- YTOS [I4/mmm]: G₀W₀@r2SCAN lowest direct r2SCAN+G0W0 bandgap 2.59 eV, difference between the direct and fundamental band gaps (G0W0 from r2SCAN) 0.00 eV; vs measured: band gap = 1.9 eV (Ruddlesden-Popper type layered perovskite, tetragonal, powder, UV-vis diffuse reflectance spectroscopy)
- Ca$_{2}$H$_{3}$I [P$\bar{3}$m1], start: r²SCAN: G₀W₀@r2SCAN lowest direct r2SCAN+G0W0 bandgap 4.34 eV, difference between the direct and fundamental band gaps (G0W0 from r2SCAN) 0.92 eV
- YCsTe$_{2}$ [R$\bar{3}$m], start: r²SCAN: G₀W₀@r2SCAN lowest direct r2SCAN+G0W0 bandgap 3.05 eV, difference between the direct and fundamental band gaps (G0W0 from r2SCAN) 0.45 eV
- potassium tetrafluoroscandate [Amm2], start: r²SCAN: G₀W₀@r2SCAN lowest direct r2SCAN+G0W0 bandgap 11.03 eV, difference between the direct and fundamental band gaps (G0W0 from r2SCAN) 0.12 eV
- LaSbOSe$_{2}$ [P2$_{1}$/c], start: r²SCAN: G₀W₀@r2SCAN lowest direct r2SCAN+G0W0 bandgap 1.43 eV, difference between the direct and fundamental band gaps (G0W0 from r2SCAN) 0.00 eV; vs measured: LaSbOSe2 (P4/nmm): band gap = 1.0 eV (powder, diffuse reflectance)
- RhBO$_{3}$ [R$\bar{3}$c]: G₀W₀@r2SCAN lowest direct r2SCAN+G0W0 bandgap 2.82 eV, difference between the direct and fundamental band gaps (G0W0 from r2SCAN) 0.04 eV
- Al$_{2}$CdSeS$_{3}$ [Pc], start: r²SCAN: G₀W₀@r2SCAN lowest direct r2SCAN+G0W0 bandgap 4.44 eV, difference between the direct and fundamental band gaps (G0W0 from r2SCAN) 0.07 eV
- GaRbH$_{2}$ [Cmcm]: G₀W₀@r2SCAN lowest direct r2SCAN+G0W0 bandgap 2.10 eV, difference between the direct and fundamental band gaps (G0W0 from r2SCAN) 0.03 eV
- Si4BC4S [P3m1], start: r²SCAN: G₀W₀@r2SCAN lowest direct r2SCAN+G0W0 bandgap 4.74 eV, difference between the direct and fundamental band gaps (G0W0 from r2SCAN) 1.58 eV
- ilmenite-type magnesium metagermanate [R$\bar{3}$], start: r²SCAN: G₀W₀@r2SCAN lowest direct r2SCAN+G0W0 bandgap 7.11 eV, difference between the direct and fundamental band gaps (G0W0 from r2SCAN) 0.13 eV; vs measured: MgGeO3 (Pbca): optical gap = 5.68 eV (polycrystal, 295 K, diffuse reflectance)
- LaScOSe2 [P21/m], start: r²SCAN: G₀W₀@r2SCAN lowest direct r2SCAN+G0W0 bandgap 3.03 eV, difference between the direct and fundamental band gaps (G0W0 from r2SCAN) 0.00 eV
- barium tetrafluoroberyllate [Pnma]: G₀W₀@r2SCAN lowest direct r2SCAN+G0W0 bandgap 12.42 eV, difference between the direct and fundamental band gaps (G0W0 from r2SCAN) 0.02 eV
- orthorhombic CaHfO3 [Pnma]: G₀W₀@r2SCAN lowest direct r2SCAN+G0W0 bandgap 6.88 eV, difference between the direct and fundamental band gaps (G0W0 from r2SCAN) 0.00 eV
- magnesium indium selenide [R$\bar{3}$m]: G₀W₀@r2SCAN lowest direct r2SCAN+G0W0 bandgap 1.74 eV, difference between the direct and fundamental band gaps (G0W0 from r2SCAN) 0.00 eV
- elpasolite AlLiK$_{2}$F$_{6}$, start: r²SCAN: G₀W₀@r2SCAN lowest direct r2SCAN+G0W0 bandgap 13.00 eV, difference between the direct and fundamental band gaps (G0W0 from r2SCAN) 0.00 eV
- CaAs$_{2}$O$_{6}$ [P$\bar{3}$1m]: G₀W₀@r2SCAN lowest direct r2SCAN+G0W0 bandgap 6.98 eV, difference between the direct and fundamental band gaps (G0W0 from r2SCAN) 0.32 eV
- ordered Ta$_{0.5}$Nb$_{0.5}$O$_{2}$Cl [P2$_{1}$/m], start: r²SCAN: G₀W₀@r2SCAN lowest direct r2SCAN+G0W0 bandgap 3.86 eV, difference between the direct and fundamental band gaps (G0W0 from r2SCAN) 0.00 eV
- CdAlBSe4 [I-4]: G₀W₀@r2SCAN lowest direct r2SCAN+G0W0 bandgap 3.34 eV, difference between the direct and fundamental band gaps (G0W0 from r2SCAN) 0.00 eV
- Y4N2S3 [C2/m]: G₀W₀@r2SCAN lowest direct r2SCAN+G0W0 bandgap 2.71 eV, difference between the direct and fundamental band gaps (G0W0 from r2SCAN) 0.06 eV
- WOBr3 [P-1], start: r²SCAN: G₀W₀@r2SCAN lowest direct r2SCAN+G0W0 bandgap 1.39 eV, difference between the direct and fundamental band gaps (G0W0 from r2SCAN) 0.12 eV
- RbBrF [I4/mmm]: G₀W₀@r2SCAN lowest direct r2SCAN+G0W0 bandgap 5.56 eV, difference between the direct and fundamental band gaps (G0W0 from r2SCAN) 0.12 eV
- calcite-type scandium borate [R$\bar{3}$c]: G₀W₀@r2SCAN lowest direct r2SCAN+G0W0 bandgap 7.59 eV, difference between the direct and fundamental band gaps (G0W0 from r2SCAN) 0.00 eV
- silica [I4$_{1}$/amd], start: r²SCAN: G₀W₀@r2SCAN lowest direct r2SCAN+G0W0 bandgap 9.94 eV, difference between the direct and fundamental band gaps (G0W0 from r2SCAN) 0.00 eV; vs measured: SiO2 (P42/mnm): optical gap = 8.75 eV (single crystal, 290 K, optical absorption threshold)
- Cd$_{7}$Te$_{6}$Br$_{2}$ [P$\bar{4}$m2], start: r²SCAN: G₀W₀@r2SCAN lowest direct r2SCAN+G0W0 bandgap 1.94 eV, difference between the direct and fundamental band gaps (G0W0 from r2SCAN) 0.00 eV